DFT results

ordered Cs$_{0.25}$Rb$_{0.25}$Li$_{0.5}$Br [Amm2, no. 38]
functional: HSE06+BSE
E$_{b}$ (lowest direct exciton): 0.834 eV
first bright exciton energy E$_{X}$: 4.716 eV
589 nm refractive index with excitonic contributions included: 1.834

Dy1 K3 Sc2 Te6 [C2/m, no. 12]
functional: r2SCAN+rVV10
remark: 4f levels left out
E above hull: 5 meV atom⁻¹
density: 4.77 g/cm3
DFT+SOC formation energy: -1.525 eV/atom

As1 Ba1 F1 Mg1 [P4/nmm, no. 129]
functional: r²SCAN
optical dielectric constant: 5.48
vibrational part of the static dielectric constant: 8.02
n: 2.34
Δn: 0.333
optical reflectivity at photon energies below E$_{g}$: 0.161
α$_{e}$: 13.3 Å³ per formula unit

lead zirconium oxide [Amm2, no. 38], uniaxially strained by +1.5% along [001]
functional: HSE
lattice constant a: 4.115 Å
length of lattice vector b: 5.855 Å
unit-cell edge length c: 6.104 Å
density: 7.822 g/cm3
nearest-neighbor distance averaged over all atoms: 2.089 Å
minimum first-shell distance around Zr: 2.010 Å
lab value: PbZrO3 (Amm2): a = 4.134, b = 5.89, c = 5.897 Å (diffraction, on the paper's own axes); unstrained PbZrO3 (Pbam): density 8.3 g/cm³

Ba2Ca2As2O [I4/mmm], at 600 K
functional: r2SCAN+rVV10
κ$_{ph}$ ∥ a: 2.2 W/(m·K)
b-axis lattice thermal conductivity: 2.2 W/(m·K)
lattice thermal conductivity along the c axis: 1.0 W/(m·K)

Cl6 Cs1 Na1 Rh1 [P312, no. 149]
functional: HSE
maximum magnitude of the atomic-sphere moment μ(Rh): 0.68 μ_B

non-crystalline Al$_{18}$Si$_{17.6}$Sc$_{4.4}$O$_{42}$N$_{18}$
functional: r²SCAN
remark: a learned potential made the glass
E$_{form}$: -2.471 eV/atom

Pt2HfIn [P63/mmc]
functional: r²SCAN
magnitude of the In quadrupole coupling constant: 413 MHz
maximum indium nuclear quadrupole resonance (NQR) frequency: 68.8 MHz

C1 In1 Mn1 Mo1 [P$\bar{3}$m1, no. 164]
functional: r²SCAN
NN Mn–C separation: 2.01 Å
NN Mo–C separation: 2.11 Å
NN Mn–In separation: 2.88 Å

double perovskite Cs$_{2}$NaScF$_{6}$
functional: r²SCAN
m$_{e}$*: 19.00 m₀

ordered Mg$_{0.5}$Zn$_{0.5}$Te [P$\bar{4}$m2, no. 115], Tb-for-Zn substitution
functional: r2SCAN+rVV10 with HSE06 band edges
remark: further charges may be stable
zero-phonon line (ZPL) for hole capture at q = 0: 2.32 eV
relaxation energy for hole capture in charge state 0: 0.13 eV
peak emission energy E$_{em}$ for hole capture at charge 0 (if radiative): 2.19 eV
luminescence band width at 300 K for capture of a hole by the defect with charge 0: 0.19 eV

Ir1 Si1 Ta1 [F$\bar{4}$3m, no. 216], (001) plane strained biaxially by -1.5%
functional: DD-r2SCANH
calculated band gap: 1.18 eV

Lu2PtC [R-3m]
functional: r2SCAN+rVV10
E$_{form}$: -0.80 eV/atom

C$_{12}$H$_{12}$NO$_{2}$P [P2$_{1}$, no. 4]
functional: r2SCAN+rVV10
elastic stiffness C44: 5.9 GPa
elastic stiffness C55: 2.6 GPa
elastic stiffness C66: 2.4 GPa
elastic stiffness C15: 0.4 GPa
elastic stiffness C25: -0.1 GPa
elastic stiffness C35: 1.1 GPa

K1 S2 Y1 [R$\bar{3}$m, no. 166], p-type conduction
functional: r2SCAN+SOC
peak τ-scaled power factor σS²/τ at 300 K: 9.0 ×10¹⁰ W/(m K² s)
peak τ-scaled power factor σS²/τ at 600 K: 23 ×10¹⁰ W/(m K² s)
peak τ-scaled power factor σS²/τ at 900 K: 44 ×10¹⁰ W/(m K² s)

As2 Ca2 Mg2 O1 [I4/mmm, no. 139]
functional: r2SCAN+SOC
S (undoped, τ ∝ 1/DOS, 900 K): -744 uV/K

Cs2 Hf1 S3 [Cmcm, no. 63]
functional: r2SCAN+rVV10 shifted to the HSE06 gap
direct absorption onset at α = 1 μm⁻¹: 2.94 eV
calculated offset of the absorption onset above the band gap: 0.01 eV
direct absorption onset at α = 10 μm⁻¹: 3.08 eV
α$_{dir}$(589 nm): 0.00 per μm
ideal solar cell efficiency η (thickness L = 0.5 μm, direct absorption): 5.3 %

Cd1 K2 O4 Sn1 [C2, no. 5]
functional: r2SCAN+rVV10
bulk elastic modulus: 43 GPa

Cr1 La2 S6 V1 [P2$_{1}$/c, no. 14]
functional: r²SCAN
elastic stiffness C46: -2.0 GPa

chalcopyrite magnesium silicon phosphide, Si interstitial
functional: r2SCAN with HSE06 band edges
remark: further charges may be stable
zero-phonon energy for electron capture at a centre of charge +2: 1.08 eV
Franck–Condon relaxation energy on electron trapping by the +2 charge state: 0.62 eV
mean phonon energy ħω for electron capture at q = +2: 19 meV
lower bound on the Huang–Rhys factor S for electron capture in charge state +2: 33.0
classical ΔE$_{b}$ for nonradiative electron capture at charge +2: 0.09 eV
E$_{em}$ (radiative e⁻ capture, initial charge +2): 0.46 eV

Cu1 F6 Ta1 [R$\bar{3}$, no. 148], (2$\bar{1}$$\bar{1}$6)-oriented surface
functional: r2SCAN+rVV10
surface energy γ: 0.30 J m-2

ordered Hg$_{0.75}$Cd$_{0.25}$Te [Pmn2$_{1}$, no. 31], at T = 300 K
functional: r2SCAN+rVV10
a-axis κ$_{ph}$ within one 100 nm crystallite: 0.37 W/(m·K)
intragrain lattice thermal conductivity along b for a grain size of 100 nm: 0.31 W/(m·K)
κ$_{L}$ along c in a single 100 nm grain: 0.38 W/(m·K)

ordered VMoGe$_{1.5}$Si$_{2.5}$ [Amm2, no. 38], Fe-for-vanadium substitution (next to 3 Ge and 7 Si), 1 in every 6 substituted
functional: r2SCAN+rVV10
substitution energy: 1.49 eV

Fe7 Ni1 [Fm$\bar{3}$m, no. 225]
functional: PBEsol+DMFT
remark: not the ground state
largest lasting magnetic moment of any d shell in the paramagnetic regime: 1.785 μ_B
largest instantaneous d-electron local moment: 2.393 μ_B
quasiparticle mass enhancement factor m*/m$_{b}$: 4.202

scandium selenite [P6$_{3}$/m, no. 176], Zr-for-Sc substitution, at the allowed chemical potentials that minimize its formation energy
functional: r2SCAN with HSE06 band edges
energy of defect formation with the Fermi level at the gap centre: 0.74 eV

scheelite-type lutetium orthovanadate, vanadium-site vacancy, at the allowed chemical potentials that minimize its formation energy
functional: r2SCAN with HSE06 band edges
remark: further charges may be stable
defect formation energy ΔH$_{D}$,q (q = +2, E$_{F}$ = E$_{V}$): 2.66 eV
defect formation energy ΔH$_{D}$,q (q = +1, E$_{F}$ = E$_{V}$): 4.21 eV
defect formation energy ΔH$_{D}$,q (q = 0, E$_{F}$ = E$_{V}$): 6.34 eV
defect formation energy ΔH$_{D}$,q (q = -1, E$_{F}$ = E$_{V}$): 8.83 eV
defect formation energy ΔH$_{D}$,q (q = -2, E$_{F}$ = E$_{V}$): 11.47 eV
defect formation energy ΔH$_{D}$,q (q = -3, E$_{F}$ = E$_{V}$): 14.53 eV

SrAgCuSe2 [C2/m]
functional: HSE
calculated band gap: 1.29 eV

C5H3ClCuN2O2 [Pc]
functional: r2SCAN+rVV10
N 2p orbital occupancy per atom: 3.2
occupied N 2p band center relative to the valence band maximum: -5.28 eV
H 1s orbital occupancy per atom: 0.6
occupied H 1s band center relative to the valence band maximum: -6.31 eV
Cl 3p orbital occupancy per atom: 5.6
occupied Cl 3p band center relative to the valence band maximum: -1.53 eV

O1 Sc3 Zn1 [Pm$\bar{3}$m, no. 221]
functional: GGA-PBEsol
cell volume per atom: 16.0 Å³ per atom

InCrAsO6 [P42nm]
functional: r2SCAN+U
shear modulus of elasticity: 84.7 GPa
modulus of elasticity: 225 GPa
Poisson's coefficient ν: 0.33
density: 6.01 g/cm3
bulk modulus (K): 218 GPa
universal elastic anisotropy index: 1.9

Be6 Cr2 Fe1 Nb4 [R$\bar{3}$m, no. 166]
functional: r²SCAN
shear modulus of elasticity: 92 GPa
modulus of elasticity: 226 GPa

Bi1 In1 O2 [P6$_{3}$/mmc, no. 194]
functional: r²SCAN
elastic stiffness C11: 199 GPa
elastic stiffness C12: 90.5 GPa
elastic stiffness C13: 66.0 GPa
elastic stiffness C33: 299 GPa
elastic stiffness C44: 19.6 GPa